Within r²SCAN, YMgPt2P2 (P63/mmc) is found to have a theoretical electronic band gap of 0.00 eV. rhombohedral SrMgSeTe (R3m) was studied in HSE06, where its theoretical electronic band gap equals 2.60 eV. monoclinic Y2Sc4WN8 (Cm) was studied in r²SCAN, where its theoretical electronic band gap equals 0.89 eV. monoclinic CrPa(AsO4)2 (Cm) was studied in HSE06, where its theoretical electronic band gap equals 1.97 eV. Within HSE06, Ba3CeMn2O9 (P-3m1) is found to have a theoretical electronic band gap of 2.98 eV. Within r2SCAN+rVV10, PtGeIrAsS2 (Pca21) is found to have a theoretical electronic band gap of 1.47 eV. Within HSE06, trigonal GaAl3B2P6 (P3m1) (in the unit cell of GaAl3B2As6) is found to have a theoretical electronic band gap of 1.48 eV. Within HSE06, hexagonal AuZn5 (P-62m) is found to have a theoretical electronic band gap of 0.00 eV. monoclinic VNi6Rh2 (C2/m) was studied in r²SCAN, where its theoretical electronic band gap equals 0.00 eV. Within SCAN0, zincblende MgSe (shear strain of +1.2% between the [001] and [110] directions) is found to have a theoretical electronic band gap of 4.62 eV. Experiment gives unstrained MgSe (zinc blende, F-43m) a band gap of 4.05 eV (300 K). Within TASK, trigonal ordered Mg0.375Zn0.625S (P3m1) is found to have a theoretical electronic band gap of 4.00 eV. Within WC, tetragonal Tl3SeO4F (I4/mcm) is found to have a theoretical electronic band gap of 2.84 eV. monoclinic CaAsF5 (P2_1/c) was studied in HSE06, where its theoretical electronic band gap equals 6.68 eV. monoclinic AsO2 (C2/c) was studied in HSE06, where its theoretical electronic band gap equals 3.52 eV. Within HSE06, Ba2Bi2O2Te3 (C2/m) is found to have a theoretical electronic band gap of 1.69 eV. A (100)-oriented surface of tetragonal Cr8N (P4_2/mnm) (12.4 Å thick film) was studied in HSE06, where its theoretical electronic band gap equals 0.00 eV. trigonal In6P4AsSb (P3m1) (-1% biaxial strain parallel to (0001)) was studied in rMS-RPBEl, where its theoretical electronic band gap equals 0.00 eV. triclinic C17H18N2O2 (P-1) was studied in HSE06, where its theoretical electronic band gap equals 3.39 eV. Within r²SCAN, tetragonal ordered Mg0.5Zn1.5Zr (P4/mmm) is found to have a theoretical electronic band gap of 0.00 eV. RbBrCl2 (R-3m) was studied in HSE06, where its theoretical electronic band gap equals 3.49 eV. tetragonal Ra2InO3Cl (P4/nmm) was studied in HSE06, where its theoretical electronic band gap equals 2.96 eV. Within HSE06, CuHfAs2 (R-3m) is found to have a theoretical electronic band gap of 0.00 eV. Within HSE06, triclinic KPuSn2Cl8 (P-1) is found to have a theoretical electronic band gap of 3.32 eV. Within r2SCAN+rVV10, SrLaZr2O6 (I-42m) is found to have a theoretical electronic band gap of 0.00 eV. monoclinic RbScGeBr2Cl4 (C2) was studied in PBEsol, where its theoretical electronic band gap equals 2.93 eV. Within HSE06, Ca3Sc2Ge3O12 (Ia-3d) is found to have a theoretical electronic band gap of 5.50 eV. rhombohedral Fe2Sb3 (R-3c) (+0.75% biaxial strain parallel to (0001)) was studied in r2SCAN+rVV10, where its theoretical electronic band gap equals 0.00 eV. Within LDA (VWN), orthorhombic ordered GaTe0.5Se0.5 (Pnma) is found to have a theoretical electronic band gap of 0.49 eV. Measurements on GaTe0.5Se0.5 (alloy, monoclinic, C2/m) find a band gap of 1.8 eV (nanostructure, photoluminescence). Within HSE06, triclinic C12H22O6Zn (P-1) is found to have a theoretical electronic band gap of 4.26 eV. Within SCAN, alpha-PbO2-type GeO2 (Pbcn) is found to have a theoretical electronic band gap of 2.75 eV. When GeO2 (rutile, P42/mnm) is measured, the band gap is 4.6 eV. orthorhombic Rb2Cu2HfS4 (C222) was studied in HISS+SOC, where its theoretical electronic band gap equals 3.70 eV. Within HSE06, trigonal TlSrYCl6 (P-31c) is found to have a theoretical electronic band gap of 5.31 eV.